Computed values

crystal  space group  case  theory  remark  result  expt.
Na2PdH4  P4/mmm  -  DFT-r2SCAN  -  electron-phonon coupling λ with 0.1 electrons per atom in r2SCAN 0.48; logarithmic mean energy of the phonons that couple with 0.1 electrons per atom in r2SCAN 66.0 meV; superconducting temperature by anisotropic theory with 0.1 electrons per atom in r2SCAN 7.5 K; superconducting temperature with 0.1 electrons per atom in r2SCAN 6.7 K  -
PtS6F2  C2/m  -  optB88-vdW  without LO-TO splitting  top optical phonon 516 cm⁻¹  -
Al4SnO7  Pmn21  Sn-site Li (LiSn)  the study of a defect (r2SCAN, against HSE06's band edges, with one trapped carrier's self-interaction removed)  -  defect's formation energy in mid-gap, under the growth that favours it 1.08 eV  -
CoNi3S4  P-43m  -  DFT-r2SCAN  -  density 4.588 g/cm³; mean distance to the nearest neighbour 2.187 Å; lattice constant a 5.085 Å; mean distance from the Co site to its 4 nearest neighbours 2.182 Å  -
cinnabar (HgS)  P3221  Hg on S's site, in the growth that favours it most  r2SCAN+rVV10 with HSE06 band edges  further charges may be stable  formation energy with Fermi level at valence band top (charge -4) 9.95 eV  -
MgCd2Zn5S8  P3m1  -  DFT-r2SCAN  -  lowest optical phonon at the zone centre (negative if imaginary) 24.50 cm⁻¹; mean lattice thermal conductivity at 300 K 8.752 W/(m K); lattice thermal conductivity across the c axis at 300 K 10.22 W/(m K); lattice thermal conductivity along the c axis at 300 K 5.817 W/(m K); mean lattice thermal conductivity at 300 K with a single isotope of each element 9.130 W/(m K)  -
KCoVS3  P21/m  -  DFT-r2SCAN  -  net moment 0.16 μB per atom  -
Cs2CrTiS4  Fddd  -  r2SCAN+rVV10  -  effective density of valence states at 300 K 6.2e+20 per cm³; distance to the next valence band of its spin 0.00 eV; distance to the valence top of the other spin 1.68 eV  -
Ba3Mn3N5  P-1  -  DFT-r2SCAN  -  bulk over shear modulus 2.13; longitudinal sound speed 4.62 km/s; transverse sound speed 2.48 km/s; mean sound speed 2.77 km/s; Debye temperature 320 K; minimum lattice thermal conductivity 0.80 W/(m K)  -
CsZnScS3  Cmcm  -  r2SCAN+rVV10  -  bulk modulus 38 GPa  -
melt-quenched amorphous SiO2-K2O-GeO2 (23.5 mol% GeO2 and 17.6 mol% K2O, balance SiO2)  -  -  r2SCAN+rVV10  a learned potential made the glass; the cells have voids; this method failed its lab check; its conductivities tend to be low  Allen-Feldman thermal conductivity (600 K) 0.641 W/(m K)  -
Mg4Co2Zn3Cd3  R-3m  superlattice, 1/1 stacking  DFT-PBEsol  -  density of states within about 0.4 eV of the Fermi level 0.528 states/eV per atom; spin polarisation near the Fermi level -11.94 %; largest spin moment on one atom 0.581 μB  -
BaSr2Tl3S3Cl3  Cm  -  r2SCAN+rVV10  -  energy of formation -1.87 eV per atom  -
LaPd  Cmcm  -  DFT-r2SCAN  -  interband ε2 (3 eV) 12; interband ε2 (5 eV) 8.1  -
In2GaAlTe4  C2  holes  HSE06 + spin-orbit coupling  -  highest power factor over relaxation time (300 K) 12 ×10¹⁰ W/(m K² s); highest power factor over relaxation time (600 K) 29 ×10¹⁰ W/(m K² s); highest power factor over relaxation time (900 K) 51 ×10¹⁰ W/(m K² s)  -
Sr2Ir4Sn3Bi  P-4m2  -  DFT-r2SCAN  -  permittivity at 633 nm (ε1) -6.2; permittivity at 633 nm (ε2) 13  -
CsCl-type PdIn  -  uniaxial [111] strain of +2.25%  MACE-MPA-0 (machine-learned potential)  -  lowest optical phonon at the zone centre (negative if imaginary) 114.8 cm⁻¹  -
Ge0.5Sn0.5Se  Pnma  random alloy  r2SCAN+rVV10  -  mixing energy 6.3 meV/atom; interaction parameter 0.050 eV per shared site; density 5.69 g/cm³; volume above Vegard's law 0.4 %  -
TaSi2(0001)/SrNbO3(010) stack  -  -  r2SCAN+rVV10  -  work of separation 2.73 J/m²; shortest distance across 2.15 Å; contact potential 2.23 eV  -
NbPt3  Pm-3m  uniaxial [001] strain of -1.5%  PBEsol+DMFT  -  largest lasting moment of a d shell in the paramagnet 0.361 μB; largest instantaneous moment of a d shell 1.741 μB; mass enhancement of the quasiparticles 1.172  -
Y3InTe2  Immm  -  r2SCAN+rVV10  -  shear modulus 33.9 GPa; Young's modulus 85.7 GPa; Poisson ratio 0.26; density 6.02 g/cm³; hydrostatic bulk modulus 60.5 GPa; universal anisotropy index 2.1  -
ScMoO4F  C2/m  -  DFT-r2SCAN  -  calculated least direct gap 4.19 eV  -
MoO3  Pc  -  r2SCAN+rVV10  elastically unstable  elastic constant (C44) -12.5 GPa; elastic constant (C55) 42.5 GPa; elastic constant (C66) -45.6 GPa; elastic constant (C15) -20.6 GPa; elastic constant (C25) -30.1 GPa; elastic constant (C35) -46.3 GPa  -
AuIn2  Fm-3m  -  r2SCAN+SOC  -  volume 23.4 Å³ per atom  volume = 22.91 Å³/atom (diffraction)